Computed values

G0W0 from HSE06 run on monoclinic manganese(II) metavanadate finished: minimum direct quasiparticle gap within a single spin channel (G_0W_0, HSE06 starting point) = 2.80 eV, energy separation between spin-up and spin-down conduction band minima from one-shot GW on HSE06 = 0.16 eV, G0W0 quasiparticle band gap with an HSE06 starting point = 2.64 eV, splitting between majority- and minority-spin valence band edges in HSE06-based G0W0 = 1.97 eV [expt.: band gap = 1.31 eV (powder, diffuse reflectance)]